First-principles data

At the GGA-PBEsol level, purple plague (AuAl2) (Fm-3m) shows a linear CTE α$_{avg}$ (300 K) of 10.29 ×10⁻⁶ K⁻¹, a Grüneisen constant γ at 300 K of 1.676, a constant-pressure heat capacity at 300 K of 70.02 J/(mol K) and an entropy at 298.15 K of 89.91 J/(mol K).

At the GGA-PBEsol level, scheelite WSrO$_{4}$ shows a linear CTE α$_{avg}$ (300 K) of 11.75 ×10⁻⁶ K⁻¹, a Grüneisen constant γ at 300 K of 1.136, a constant-pressure heat capacity at 300 K of 116.58 J/(mol K) and an entropy at 298.15 K of 141.78 J/(mol K). Experimentally, it has a linear thermal expansion coefficient of 10 10⁻⁶/K (scheelite, single crystal, along b), a heat capacity of 125.5 J/(mol K) (298 K) and a standard entropy of 134 J/(mol K) (298 K).

At the PET-OMAD-S (machine-learned potential) level, LiH (Fm-3m) (remark: doubtful) shows a linear CTE α$_{avg}$ (300 K) of 11.30 ×10⁻⁶ K⁻¹, a Grüneisen constant γ at 300 K of 0.453, a constant-pressure heat capacity at 300 K of 27.62 J/(mol K) and an entropy at 298.15 K of 18.782 J/(mol K). Experimentally, it has a linear thermal expansion coefficient of 35.22 10⁻⁶/K (298 K), a heat capacity of 27.9 J/(mol K) (298.15 K) and a standard entropy of 20.44 J/(mol K) (300 K).

According to GGA-PBEsol, NbZrC$_{2}$ (P4/mmm) has a linear CTE α$_{avg}$ (300 K) of 5.895 ×10⁻⁶ K⁻¹, a Grüneisen constant γ at 300 K of 1.849, a constant-pressure heat capacity at 300 K of 75.84 J/(mol K) and an entropy at 298.15 K of 67.88 J/(mol K).

At the DFT-LDA level, B1 ScP shows a linear CTE α$_{avg}$ (300 K) of 8.878 ×10⁻⁶ K⁻¹, a Grüneisen constant γ at 300 K of 1.426, a constant-pressure heat capacity at 300 K of 44.10 J/(mol K) and an entropy at 298.15 K of 44.66 J/(mol K).

At the PET-OMAD-S (machine-learned potential) level, 3C-GaP shows a linear CTE α$_{avg}$ (300 K) of 4.822 ×10⁻⁶ K⁻¹, a Grüneisen constant γ at 300 K of 0.627, a constant-pressure heat capacity at 300 K of 44.02 J/(mol K) and an entropy at 298.15 K of 54.14 J/(mol K). Experimentally, it has a linear thermal expansion coefficient of 5.3 10⁻⁶/K (zincblende, single crystal, 300 K, n-type, 1-8e16 cm-3), a Grüneisen parameter of 0.76 (high-temperature value, thermal expansion), a heat capacity of 43.8 J/(mol K) (cubic) and a standard entropy of 53.2 J/(mol K) (298 K).

According to GGA-PBEsol, ZB InP has a linear CTE α$_{avg}$ (300 K) of 4.507 ×10⁻⁶ K⁻¹, a Grüneisen constant γ at 300 K of 0.610, a constant-pressure heat capacity at 300 K of 45.32 J/(mol K) and an entropy at 298.15 K of 64.54 J/(mol K). In experiments on it, the linear thermal expansion coefficient is 4.75 10⁻⁶/K (288 to 923 K), the Grüneisen parameter is 0.6 (high-temperature value, thermal expansion), the heat capacity is 45.4 J/(mol K) (sphalerite, 298.2 K) and the standard entropy is 14.28 cal/(mol K) (298 K).

According to GGA-PBEsol, Ti$_{2}$CN (P4/mmm) has a linear CTE α$_{avg}$ (300 K) of 6.194 ×10⁻⁶ K⁻¹, a Grüneisen constant γ at 300 K of 1.725, a constant-pressure heat capacity at 300 K of 71.36 J/(mol K) and an entropy at 298.15 K of 52.60 J/(mol K). As measured, TiC0.5N0.5 (alloy, Fm-3m) has a linear thermal expansion coefficient of 8.8 10⁻⁶/K (298 to 1273 K, high-temperature powder XRD).

According to GGA-PBEsol, fcc Pt has a linear CTE α$_{avg}$ (300 K) of 8.161 ×10⁻⁶ K⁻¹, a Grüneisen constant γ at 300 K of 2.557, a constant-pressure heat capacity at 300 K of 25.76 J/(mol K) and an entropy at 298.15 K of 40.64 J/(mol K). When it is measured, the linear thermal expansion coefficient is 9.1 10⁻⁶/K (298 to 373 K), the Grüneisen parameter is 2.54 (derived from expansion, compressibility and heat capacity), the heat capacity is 26.1 J/(mol K) (at STP) and the standard entropy is 9.95 cal/(mol K) (Ag type (fcc), 298 K).

At the PET-OMAD-S (machine-learned potential) level, Sc$_{3}$MgB$_{8}$ (P6/mmm) shows a linear CTE α$_{avg}$ (300 K) of 6.899 ×10⁻⁶ K⁻¹, a Grüneisen constant γ at 300 K of 1.238, a constant-pressure heat capacity at 300 K of 196.7 J/(mol K) and an entropy at 298.15 K of 137.4 J/(mol K).

According to GGA-PBEsol, AgAl (P4/mmm) has a linear CTE α$_{avg}$ (300 K) of 20.52 ×10⁻⁶ K⁻¹, a Grüneisen constant γ at 300 K of 2.586, a constant-pressure heat capacity at 300 K of 50.16 J/(mol K) and an entropy at 298.15 K of 74.76 J/(mol K).

At the PET-OMAD-S (machine-learned potential) level, cubic Rb<sub>3</sub>KF<sub>4</sub> (Pm-3m) shows a linear CTE α$_{avg}$ (300 K) of 32.38 ×10⁻⁶ K⁻¹, a Grüneisen constant γ at 300 K of 1.549, a constant-pressure heat capacity at 300 K of 200.56 J/(mol K) and an entropy at 298.15 K of 316.64 J/(mol K).

According to PET-OMAD-S (machine-learned potential), YP (Fm-3m) has a linear CTE α$_{avg}$ (300 K) of 10.52 ×10⁻⁶ K⁻¹, a Grüneisen constant γ at 300 K of 1.689, a constant-pressure heat capacity at 300 K of 46.42 J/(mol K) and an entropy at 298.15 K of 56.38 J/(mol K).

At the PET-OMAD-S (machine-learned potential) level, CsCl-type AlRu (at p = 12 GPa) shows a linear CTE α$_{avg}$ (300 K) of 6.800 ×10⁻⁶ K⁻¹, a Grüneisen constant γ at 300 K of 1.827, a constant-pressure heat capacity at 300 K of 43.80 J/(mol K) and an entropy at 298.15 K of 47.00 J/(mol K).

According to DFT-LDA, Mg$_{8}$SiGe$_{3}$ (Pm-3m) has a linear CTE α$_{avg}$ (300 K) of 14.53 ×10⁻⁶ K⁻¹, a Grüneisen constant γ at 300 K of 1.371, a constant-pressure heat capacity at 300 K of 279.6 J/(mol K) and an entropy at 298.15 K of 338.9 J/(mol K).

At the PET-OMAD-S (machine-learned potential) level, chalcopyrite AlCuTe$_{2}$ shows a linear CTE α$_{avg}$ (300 K) of 6.831 ×10⁻⁶ K⁻¹, a Grüneisen constant γ at 300 K of 0.799, a constant-pressure heat capacity at 300 K of 94.28 J/(mol K) and an entropy at 298.15 K of 154.08 J/(mol K). Measurements on it find a linear thermal expansion coefficient of 9.13 10⁻⁶/K (chalcopyrite, powder, 298 K, average over directions, (2a+c)/3, X-ray diffraction).

According to PET-OMAD-S (machine-learned potential), hexagonal close-packed Na has a linear CTE α$_{avg}$ (300 K) of 50.10 ×10⁻⁶ K⁻¹, a Grüneisen constant γ at 300 K of 1.081, a constant-pressure heat capacity at 300 K of 25.72 J/(mol K) and an entropy at 298.15 K of 47.45 J/(mol K). In experiments on Na (Im-3m), the Grüneisen parameter is 1.25 (298 K, from thermal expansion data), the heat capacity is 28.3 J/(mol K) (298 K) and the standard entropy is 51.3 J/(mol K) (298.15 K, evaluated compilation). In experiments on Na (phase not stated), the linear thermal expansion coefficient is 71 10⁻⁶/K (mean value, solid below melting point).

At the PET-OMAD-S (machine-learned potential) level, sphalerite ZnSe shows a linear CTE α$_{avg}$ (300 K) of 6.919 ×10⁻⁶ K⁻¹, a Grüneisen constant γ at 300 K of 0.740, a constant-pressure heat capacity at 300 K of 47.54 J/(mol K) and an entropy at 298.15 K of 72.68 J/(mol K). When it is measured, the linear thermal expansion coefficient is 7 10⁻⁶/K (298 K, approximate value), the Grüneisen parameter is 0.75 (high-temperature value, thermal expansion), the heat capacity is 49 J/(mol K) (300 K) and the standard entropy is 72.12 J/(mol K) (298 K, from fit to measured heat capacities, calorimetry).

At the GGA-PBEsol level, AlB2-type ScB$_{2}$ shows a linear CTE α$_{avg}$ (300 K) of 5.645 ×10⁻⁶ K⁻¹, a Grüneisen constant γ at 300 K of 1.240, a constant-pressure heat capacity at 300 K of 48.81 J/(mol K) and an entropy at 298.15 K of 33.12 J/(mol K). In experiments on it, the linear thermal expansion coefficient is 7.1 10⁻⁶/K (293 to 873 K, average over directions).

According to GGA-PBEsol, LiF (Fm-3m) has a linear CTE α$_{avg}$ (300 K) of 32.55 ×10⁻⁶ K⁻¹, a Grüneisen constant γ at 300 K of 1.696, a constant-pressure heat capacity at 300 K of 42.56 J/(mol K) and an entropy at 298.15 K of 35.72 J/(mol K). When it is measured, the linear thermal expansion coefficient is 37 10⁻⁶/K (273 to 373 K), the Grüneisen parameter is 1.58 (NaCl structure, high-temperature limit), the heat capacity is 40.4 J/(mol K) (283 K) and the standard entropy is 35.65 J/(mol K) (rock-salt, 298 K).

At the PET-OMAD-S (machine-learned potential) level, Pd$_{4}$CaSrP$_{4}$ (Cmmm) shows a linear CTE α$_{avg}$ (300 K) of 15.11 ×10⁻⁶ K⁻¹, a Grüneisen constant γ at 300 K of 2.275, a constant-pressure heat capacity at 300 K of 238.2 J/(mol K) and an entropy at 298.15 K of 323.4 J/(mol K).

At the PET-OMAD-S (machine-learned potential) level, LuYP$_{2}$O$_{8}$ (I-4m2) shows a linear CTE α$_{avg}$ (300 K) of 4.391 ×10⁻⁶ K⁻¹, a linear thermal expansion coefficient perpendicular to the c axis at 300 K of 7.151 ×10⁻⁶ K⁻¹, a CTE ∥ c at 300 K of -1.129 ×10⁻⁶ K⁻¹, a Grüneisen constant γ at 300 K of 0.725, a constant-pressure heat capacity at 300 K of 205.2 J/(mol K) and an entropy at 298.15 K of 204.2 J/(mol K).

According to PET-OMAD-S (machine-learned potential), B$_{3}$P$_{2}$N (Imm2) has a linear CTE α$_{avg}$ (300 K) of 3.080 ×10⁻⁶ K⁻¹, a Grüneisen constant γ at 300 K of 0.778, a constant-pressure heat capacity at 300 K of 82.08 J/(mol K) and an entropy at 298.15 K of 52.110 J/(mol K).

According to GGA-PBEsol, PtAg (P4/mmm) has a linear CTE α$_{avg}$ (300 K) of 11.76 ×10⁻⁶ K⁻¹, a Grüneisen constant γ at 300 K of 2.568, a constant-pressure heat capacity at 300 K of 50.62 J/(mol K) and an entropy at 298.15 K of 81.74 J/(mol K).

At the GGA-PBEsol level, SrBaCl$_{4}$ (P4/mmm) shows a linear CTE α$_{avg}$ (300 K) of 22.71 ×10⁻⁶ K⁻¹, a Grüneisen constant γ at 300 K of 1.799, a constant-pressure heat capacity at 300 K of 149.88 J/(mol K) and an entropy at 298.15 K of 236.82 J/(mol K).

At the PET-OMAD-S (machine-learned potential) level, Sc$_{4}$SN$_{3}$ (Pm-3m) shows a linear CTE α$_{avg}$ (300 K) of 15.03 ×10⁻⁶ K⁻¹, a Grüneisen constant γ at 300 K of 2.817, a constant-pressure heat capacity at 300 K of 166.56 J/(mol K) and an entropy at 298.15 K of 151.60 J/(mol K).

At the GGA-PBEsol level, beta-PbF$_{2}$ shows a linear CTE α$_{avg}$ (300 K) of 25.41 ×10⁻⁶ K⁻¹, a Grüneisen constant γ at 300 K of 2.573, a constant-pressure heat capacity at 300 K of 75.00 J/(mol K) and an entropy at 298.15 K of 110.52 J/(mol K). In experiments on it, the linear thermal expansion coefficient is 29 10⁻⁶/K (cubic, single crystal), the Grüneisen parameter is 0.8 (fluorite, low-temperature limit), the heat capacity is 74.266 J/(mol K) (β, 298.15 K) and the standard entropy is 114.43 J/(mol K) (beta).

At the PET-OMAD-S (machine-learned potential) level, rock-salt NaCl (Fm-3m) shows a linear CTE α$_{avg}$ (300 K) of 36.88 ×10⁻⁶ K⁻¹, a Grüneisen constant γ at 300 K of 1.542, a constant-pressure heat capacity at 300 K of 50.32 J/(mol K) and an entropy at 298.15 K of 72.32 J/(mol K). As measured, it has a linear thermal expansion coefficient of 40.4 10⁻⁶/K (rock salt, 313 K), a Grüneisen parameter of 1.58 (high-temperature limit, thermal expansivity), a heat capacity of 50.54 J/(mol K) (300 K) and a standard entropy of 17.2 cal/(mol K) (298 K, heat capacity integration).

At the GGA-PBEsol level, zinc blende BeS shows a linear CTE α$_{avg}$ (300 K) of 5.790 ×10⁻⁶ K⁻¹, a Grüneisen constant γ at 300 K of 0.800, a constant-pressure heat capacity at 300 K of 36.14 J/(mol K) and an entropy at 298.15 K of 30.10 J/(mol K). Experimentally, it has a heat capacity of 34.1 J/(mol K) (298 K) and a standard entropy of 8 cal/(mol K) (298 K).

According to DFT-LDA, rock salt CaO (Fm-3m) (at p = 12 GPa) has a linear CTE α$_{avg}$ (300 K) of 6.730 ×10⁻⁶ K⁻¹, a Grüneisen constant γ at 300 K of 1.337, a constant-pressure heat capacity at 300 K of 40.12 J/(mol K) and an entropy at 298.15 K of 33.80 J/(mol K). Experiment gives CaO (Fm-3m) at ambient pressure a linear thermal expansion coefficient of 14 10⁻⁶/K (ceramic, average) and a Grüneisen parameter of 1.31. Experiment gives CaO (cubic, Fm-3m) at ambient pressure a standard entropy of 9.5 cal/(mol K). Experiment gives CaO (lime, Fm-3m) at ambient pressure a heat capacity of 42.8 J/(mol K) (298 K).

According to GGA-PBEsol, rock salt HfN (Fm-3m) has a linear CTE α$_{avg}$ (300 K) of 6.042 ×10⁻⁶ K⁻¹, a Grüneisen constant γ at 300 K of 1.832, a constant-pressure heat capacity at 300 K of 40.02 J/(mol K) and an entropy at 298.15 K of 44.08 J/(mol K). Experimentally, it has a linear thermal expansion coefficient of 6.9 10⁻⁶/K (293 to 1373 K, porosity 3.1%), a heat capacity of 40.4 J/(mol K) and a standard entropy of 45 J/(mol K) (298 K).

According to GGA-PBEsol, α-cristobalite SiO2 (P41212) (remark: doubtful: the k-mesh, or the interpolation on it, may be too coarse) has a linear CTE α$_{avg}$ (300 K) of 29.68 ×10⁻⁶ K⁻¹, a linear thermal expansion coefficient perpendicular to the c axis at 300 K of 22.44 ×10⁻⁶ K⁻¹, a CTE ∥ c at 300 K of 44.16 ×10⁻⁶ K⁻¹, a Grüneisen constant γ at 300 K of 0.655, a constant-pressure heat capacity at 300 K of 46.17 J/(mol K) and an entropy at 298.15 K of 47.40 J/(mol K). Experiment gives SiO2 (P41212) a linear thermal expansion coefficient of 12.5 10⁻⁶/K (α-cristobalite, 293 to 373 K), a linear thermal expansion coefficient of 52.7 10⁻⁶/K (low cristobalite, along c, 301 to 491 K), a heat capacity of 45 J/(mol K) (low cristobalite, 298 K) and a standard entropy of 10.2 cal/(mol K) (α cristobalite, 298 K). Experiment gives SiO2 (α-quartz, P3121) a Grüneisen parameter of 0.667 (293 K, from measured expansion, bulk modulus and heat capacity).